DFT results

Formula, Symmetry, Functional, Result, experiment
Sc2Pd2Ge, "C2/c, no. 15", r2SCAN, bare Drude plasma energy 2.32 eV; minimum Drude plasma frequency over polarization directions 2.02 eV; lowest plasmon frequency 13.76 eV; −ε_1/ε_2 at 633 nm 0.15; solar-weighted absorptance of an optically thick sample 45 %; fraction of daylight transmitted by a 10-nm-thick film 30 %, -
Pt4GaSn, "P4/mmm, no. 123", r2SCAN, bare Drude plasma energy 7.66 eV; minimum Drude plasma frequency over polarization directions 7.56 eV; −ε_1/ε_2 at 633 nm 0.46; solar-weighted absorptance of an optically thick sample 31 %; fraction of daylight transmitted by a 10-nm-thick film 30 %; width of the hyperbolic region 0.00 eV, -
Ca2ZnSi3, "Imm2, no. 44", r2SCAN, bare Drude plasma energy 4.33 eV; minimum Drude plasma frequency over polarization directions 3.65 eV; lowest plasmon frequency 14.23 eV; solar-weighted absorptance of an optically thick sample 52 %; fraction of daylight transmitted by a 10-nm-thick film 38 %; width of the hyperbolic region 0.00 eV, -
Pt7AlSn2, "I4/mmm, no. 139", r2SCAN, bare Drude plasma energy 5.15 eV; minimum Drude plasma frequency over polarization directions 4.43 eV; −ε_1/ε_2 at 633 nm 0.19; solar-weighted absorptance of an optically thick sample 36 %; fraction of daylight transmitted by a 10-nm-thick film 21 %; width of the hyperbolic region 0.00 eV, -
Ca2Pt2Si, "C2/c, no. 15", r2SCAN, bare Drude plasma energy 3.77 eV; minimum Drude plasma frequency over polarization directions 2.05 eV; lowest plasmon frequency 13.05 eV; solar-weighted absorptance of an optically thick sample 48 %; width of the hyperbolic region 0.00 eV, -
YRh6Si4, "P-6m2, no. 187", r2SCAN, bare Drude plasma energy 3.41 eV; minimum Drude plasma frequency over polarization directions 3.28 eV; lowest plasmon frequency 8.71 eV; solar-weighted absorptance of an optically thick sample 46 %; fraction of daylight transmitted by a 10-nm-thick film 23 %; width of the hyperbolic region 0.00 eV, -
BaLaAl2Ge2, "P-3m1, no. 164", r2SCAN, bare Drude plasma energy 3.13 eV; minimum Drude plasma frequency over polarization directions 2.40 eV; lowest plasmon frequency 12.19 eV; solar-weighted absorptance of an optically thick sample 53 %; fraction of daylight transmitted by a 10-nm-thick film 29 %; width of the hyperbolic region 0.00 eV, -
Mg14CuBi, "P-6m2, no. 187", r2SCAN, bare Drude plasma energy 4.70 eV; minimum Drude plasma frequency over polarization directions 4.44 eV; lowest plasmon frequency 11.36 eV; −ε_1/ε_2 at 633 nm 1.7; solar-weighted absorptance of an optically thick sample 16 %; fraction of daylight transmitted by a 10-nm-thick film 19 %, -
Sr4Cu2Zn3, "C2/m, no. 12", r2SCAN, bare Drude plasma energy 3.28 eV; minimum Drude plasma frequency over polarization directions 2.74 eV; lowest plasmon frequency 9.55 eV; −ε_1/ε_2 at 633 nm 0.93; solar-weighted absorptance of an optically thick sample 34 %; fraction of daylight transmitted by a 10-nm-thick film 43 %, -
Sr2AgAu6Ge, "C2/m, no. 12", r2SCAN, bare Drude plasma energy 3.79 eV; minimum Drude plasma frequency over polarization directions 2.76 eV; −ε_1/ε_2 at 633 nm 0.67; solar-weighted absorptance of an optically thick sample 35 %; fraction of daylight transmitted by a 10-nm-thick film 31 %; width of the hyperbolic region 0.00 eV, -
Hf2Cu2Be15, "R-3m, no. 166", r2SCAN, bare Drude plasma energy 4.58 eV; minimum Drude plasma frequency over polarization directions 4.45 eV; lowest plasmon frequency 18.66 eV; −ε_1/ε_2 at 633 nm 0.27; solar-weighted absorptance of an optically thick sample 41 %; fraction of daylight transmitted by a 10-nm-thick film 31 %, -
Zr2Pd4Zn3, "C2/m, no. 12", r2SCAN, bare Drude plasma energy 3.26 eV; minimum Drude plasma frequency over polarization directions 2.30 eV; lowest plasmon frequency 12.76 eV; −ε_1/ε_2 at 633 nm 0.02; solar-weighted absorptance of an optically thick sample 43 %; fraction of daylight transmitted by a 10-nm-thick film 25 %, -
Cr2RhC, "R3m, no. 160", r2SCAN, bare Drude plasma energy 3.47 eV; lowest plasmon frequency 11.56 eV; −ε_1/ε_2 at 633 nm 0.31; solar-weighted absorptance of an optically thick sample 32 %; fraction of daylight transmitted by a 10-nm-thick film 14 %; ⟨ε_2^inter⟩ (800–2500 nm) 69, -
Sc2WNi9, P4/mmm, r2SCAN, bare Drude plasma energy 1.94 eV; minimum Drude plasma frequency over polarization directions 1.14 eV; lowest plasmon frequency 14.97 eV; solar-weighted absorptance of an optically thick sample 38 %; fraction of daylight transmitted by a 10-nm-thick film 10 %; width of the hyperbolic region 0.00 eV, -
ZrNiAl3, "Pnma, no. 62", r2SCAN, bare Drude plasma energy 3.14 eV; minimum Drude plasma frequency over polarization directions 2.17 eV; lowest plasmon frequency 16.65 eV; solar-weighted absorptance of an optically thick sample 46 %; fraction of daylight transmitted by a 10-nm-thick film 22 %; width of the hyperbolic region 0.00 eV, -
LuRh3B2, "P6/mmm, no. 191", r2SCAN, bare Drude plasma energy 4.90 eV; minimum Drude plasma frequency over polarization directions 2.84 eV; lowest plasmon frequency 12.97 eV; −ε_1/ε_2 at 633 nm 0.07; solar-weighted absorptance of an optically thick sample 40 %; fraction of daylight transmitted by a 10-nm-thick film 29 %, -
Mg6CdIn, "P-6m2, no. 187", r2SCAN, bare Drude plasma energy 5.94 eV; minimum Drude plasma frequency over polarization directions 5.81 eV; lowest plasmon frequency 10.88 eV; −ε_1/ε_2 at 633 nm 1.6; solar-weighted absorptance of an optically thick sample 15 %; fraction of daylight transmitted by a 10-nm-thick film 16 %, -
TaPd6In, "P4/mmm, no. 123", r2SCAN, bare Drude plasma energy 2.53 eV; minimum Drude plasma frequency over polarization directions 2.43 eV; solar-weighted absorptance of an optically thick sample 38 %; fraction of daylight transmitted by a 10-nm-thick film 10 %; ⟨ε_2^inter⟩ (800–2500 nm) 32, -
YIrGa4, "Cmcm, no. 63", r2SCAN, bare Drude plasma energy 4.70 eV; minimum Drude plasma frequency over polarization directions 3.46 eV; lowest plasmon frequency 14.93 eV; −ε_1/ε_2 at 633 nm 0.07; solar-weighted absorptance of an optically thick sample 38 %; fraction of daylight transmitted by a 10-nm-thick film 20 %, -
Y2MgSb4, "P-4m2, no. 115", r²SCAN+rVV10, bare Drude plasma energy 3.75 eV; minimum Drude plasma frequency over polarization directions 0.72 eV; lowest plasmon frequency 14.72 eV; solar-weighted absorptance of an optically thick sample 51 %; fraction of daylight transmitted by a 10-nm-thick film 33 %; width of the hyperbolic region 0.93 eV, -
Ba2Pd4In5, "Fmmm, no. 69", r2SCAN, bare Drude plasma energy 3.93 eV; minimum Drude plasma frequency over polarization directions 3.50 eV; lowest plasmon frequency 10.43 eV; −ε_1/ε_2 at 633 nm 1.0; solar-weighted absorptance of an optically thick sample 36 %; fraction of daylight transmitted by a 10-nm-thick film 46 %, -
V2Ru5Ir, "Cm, no. 8", r2SCAN, bare Drude plasma energy 4.67 eV; minimum Drude plasma frequency over polarization directions 4.44 eV; lowest plasmon frequency 10.83 eV; solar-weighted absorptance of an optically thick sample 31 %; fraction of daylight transmitted by a 10-nm-thick film 7 %; width of the hyperbolic region 0.00 eV, -
Ca2Ag3Zn, "Fmmm, no. 69", r2SCAN, bare Drude plasma energy 5.63 eV; minimum Drude plasma frequency over polarization directions 5.13 eV; lowest plasmon frequency 3.98 eV; width Δ(ħω) of the transparency band above the plasmon 0.00 eV; −ε_1/ε_2 at 633 nm 1.2; solar-weighted absorptance of an optically thick sample 25 %, -
ordered RhGe0.75Si0.25, "Pm, no. 6", r2SCAN, bare Drude plasma energy 3.48 eV; minimum Drude plasma frequency over polarization directions 1.92 eV; solar-weighted absorptance of an optically thick sample 52 %; fraction of daylight transmitted by a 10-nm-thick film 20 %; ⟨ε_2^inter⟩ (800–2500 nm) 10, -
YIn2Sn, "P4/mmm, no. 123", r2SCAN, bare Drude plasma energy 6.77 eV; minimum Drude plasma frequency over polarization directions 6.66 eV; lowest plasmon frequency 12.72 eV; −ε_1/ε_2 at 633 nm 0.49; solar-weighted absorptance of an optically thick sample 26 %; fraction of daylight transmitted by a 10-nm-thick film 17 %, -
Sc3Bi2Sb, "Immm, no. 71", r²SCAN+rVV10, bare Drude plasma energy 2.61 eV; lowest plasmon frequency 15.47 eV; solar-weighted absorptance of an optically thick sample 54 %; fraction of daylight transmitted by a 10-nm-thick film 26 %; width of the hyperbolic region 0.00 eV; ⟨ε_2^inter⟩ (800–2500 nm) 12, -
C1b MnNiSb, -, r2SCAN, bare Drude plasma energy 5.37 eV; lowest plasmon frequency 1.37 eV; width Δ(ħω) of the transparency band above the plasmon 0.00 eV; solar-weighted absorptance of an optically thick sample 50 %; fraction of daylight transmitted by a 10-nm-thick film 35 %; ⟨ε_2^inter⟩ (800–2500 nm) 6.4, "MnNiSb (F-43m): plasma energy 4.46 eV (film, 300 K, IR reflectance)"
SrCu2As2, I4/mmm, r2SCAN, bare Drude plasma energy 3.69 eV; minimum Drude plasma frequency over polarization directions 3.36 eV; lowest plasmon frequency 14.64 eV; −ε_1/ε_2 at 633 nm 0.11; solar-weighted absorptance of an optically thick sample 52 %, -
Ru2Pt, "P-3m1, no. 164", r2SCAN, bare Drude plasma energy 8.18 eV; minimum Drude plasma frequency over polarization directions 6.22 eV; −ε_1/ε_2 at 633 nm 0.92; solar-weighted absorptance of an optically thick sample 21 %; fraction of daylight transmitted by a 10-nm-thick film 9 %; width of the hyperbolic region 0.00 eV, -
YGe3, "Cmcm, no. 63", r2SCAN, bare Drude plasma energy 5.26 eV; minimum Drude plasma frequency over polarization directions 2.76 eV; lowest plasmon frequency 16.25 eV; −ε_1/ε_2 at 633 nm 0.45; solar-weighted absorptance of an optically thick sample 35 %, -
LaMg4Pd2, "Cmmm, no. 65", r2SCAN, bare Drude plasma energy 5.23 eV; minimum Drude plasma frequency over polarization directions 4.45 eV; lowest plasmon frequency 9.80 eV; −ε_1/ε_2 at 633 nm 1.3; solar-weighted absorptance of an optically thick sample 27 %; fraction of daylight transmitted by a 10-nm-thick film 40 %, -
Sc6As3TeS2, "C2/m, no. 12", r2SCAN, bare Drude plasma energy 3.79 eV; minimum Drude plasma frequency over polarization directions 3.16 eV; lowest plasmon frequency 17.92 eV; solar-weighted absorptance of an optically thick sample 58 %; fraction of daylight transmitted by a 10-nm-thick film 51 %; width of the hyperbolic region 0.00 eV, -